Simulation summary

knock-on displacement of Ga in Si (ε = +1.5%) / VASP (LDA) / displacement threshold 7.92 eV / energy of the Frenkel pair 5.25 eV / barrier against return 0.662 eV / pair's relaxation volume -10.0 Å³
CrKO₂ [R3̄m] / r2SCAN / density 4.28 g/cm³ / energy above competing phases -55 meV/atom / cohesive energy 4.65 eV/atom
Nb₂O₁₀TaV [Pm] / PBEsol / volume 16 Å³ per atom
ordered Mg₀.₅Zn₀.₅O [P6̄m2], (0001) plane strained biaxially by -1% / PBEsol / energy relative to the unstrained cell 1.910 meV/atom / mean in-plane stress, positive in tension -2.604 GPa
CuAu3S2 [R-3m] / r2SCAN+rVV10 / mean electron mass 0.26 electron masses
Al₂LaLuO₆ [I4̄2m] / r2SCAN0+D4 / computed smallest direct gap 6.466 eV
Ag3Cl2F4 [C2/m] / r2SCAN / density 4.76 g/cm³ / energy above competing phases 49 meV/atom / cohesive energy 2.65 eV/atom
ISiY₂ [P6₃/mmc], pair: I Si / a learned potential, in random cells that it relaxed and DFT didn't / ordering energy by a learned potential 182 meV per atom
LuO₃Rb₃ [C2/m] / HSE06 / energy of formation -1.9 eV per atom
TaRhCo2 [P4/mmm] / PET-OMat-S (machine-learned potential) / elastic constant C44 178.9 GPa / Poisson's ratio (Hill average) 0.264 / longitudinal speed of sound in a polycrystal 5.716 km/s / transverse speed of sound in a polycrystal 3.238 km/s / elastic Debye temperature 456.0 K
rutile-type IrO₂ / LDA / volume 10 Å³ per atom [observed: volume 10.68 Å³/atom (diffraction)]
C₂K₂Pt [P3̄m1] / r2SCAN+rVV10 / shear modulus 20 GPa / Young's modulus 53 GPa
F₄I₄PbSr₃ [P4mm] / r2SCAN / electronic permittivity by r2SCAN 4.06
F₆Pb₂Sn [Imm2] / r2SCAN / energy of formation -2.5 eV per atom
AlCa₂Pd₂ [C2/c] / r2SCAN, from the optical spectrum / plasma energy of the free electrons 2.98 eV
BN₅Na₄ [P2/m] / r2SCAN / volume 13 Å³ per atom
Ti3NbN4 [Pm-3m] / PET-OMat-S (machine-learned potential) / lowest optical phonon at the zone centre (negative if imaginary) 149.7 cm⁻¹
CMoTi [I4̄m2] / PBEsol / elastic constant C33 274.9 GPa / elastic constant C44 93.88 GPa / Drude plasma energy (mean over directions) 3.150 eV / Drude plasma energy (in the basal plane) 3.232 eV / Drude plasma energy (along c) 2.978 eV / resistivity times mean free path, ρλ (mean over directions) 14.77 10⁻¹⁶ Ω m²
NaLaMgTeO6 [R3] / r2SCAN / highest vibration at Γ, without the longitudinal shift 765 cm⁻¹ / frequency of the strongest Raman line 765 cm⁻¹ / scattering efficiency of the strongest Raman line above 50 cm⁻¹ 170.6 10⁻⁹ per cm and steradian / scattering efficiency of all the Raman lines above 50 cm⁻¹, longitudinal ones aside 391.1 10⁻⁹ per cm and steradian / share of the strongest Raman line in the area of all above 50 cm⁻¹, longitudinal ones aside 44 %
Ac3TiBi5 [P63/mcm] / PBEsol, at 300 K with vibrations / volume at 300 K with vibrations by PBEsol 31.42 Å³ per atom
CoNi₂Pd₃ [Amm2] / MACE-MPA-0 (machine-learned potential) / shear modulus (Hill average) 58.10 GPa / Young's modulus (Hill average) 156.6 GPa / Poisson's ratio (Hill average) 0.348 / longitudinal speed of sound in a polycrystal 4.934 km/s / transverse speed of sound in a polycrystal 2.385 km/s / elastic Debye temperature 335.8 K
KHS [P21/m] / r2SCAN+rVV10 / density 1.78 g/cm³ / energy above competing phases -173 meV/atom / cohesive energy 3.03 eV/atom [observed: KHS (trigonal, R-3m): density 1.7 g/cm³]
C₃Ca₃S [Cm] / r2SCAN / density 2.56 g/cm³ / energy above competing phases 79 meV/atom / cohesive energy 5.40 eV/atom
HfTiRu2 [P4/mmm] / r2SCAN / density 11.37 g/cm³ / energy above competing phases 30 meV/atom / cohesive energy 6.73 eV/atom / states at Fermi level 0.20 per eV per atom